Table 4. Electron affinity of some elements
Element	EA (kJ/mol)
palladium	54
silver	126
cadmium	unbound
indium	37
tin	107
antimony	101
tellurium	190
iodine	295
xenon	unbound
cesium	46